compound	space group	case	functional	volume [Å³/atom]	experimental value
LuZr₂Ga₃	No. 63	-	r2SCAN meta-GGA	20.1	-
Ag	Fm-3m	+0.75% biaxial strain in the (001) plane	EAM (force field)	17.2	unstrained Ag (Fm-3m): volume 17.05 Å³/atom (293 K, diffraction)
w-AlN	-	ε_[112̄0] = +3%, uniaxial	GGA-PBEsol	10.6	unstrained AlN (P63mc): volume 10.43 Å³/atom (diffraction)
Ba₂PbCeO₆	No. 148	-	r2SCAN+rVV10	16.3	-
Na₄Si₂As₂O₃	No. 155	-	r2SCAN meta-GGA	18.3	-
calcite CaCO₃	No. 167	-	GGA-PBEsol	12.2	volume 12.27 Å³/atom (diffraction)
KMn₅O₁₀	No. 2	-	r2SCAN+U	14.9	-
cristobalite-like GeSe₂	No. 122	-	GGA-PBEsol	26.9	-
MgGaB₃	No. 166	-	r2SCAN meta-GGA	10.2	-
SbSeI	Pnma	-	PET-MAD-S 1.6+D3(BJ) (machine-learned potential)	31.9	volume 31.15 Å³/atom (diffraction)
Ba₂BeBiN	No. 11	nonmagnetic calculation	r2SCAN+rVV10	34.1	-
Ta₂BeB₂	No. 127	-	r2SCAN meta-GGA	10.8	-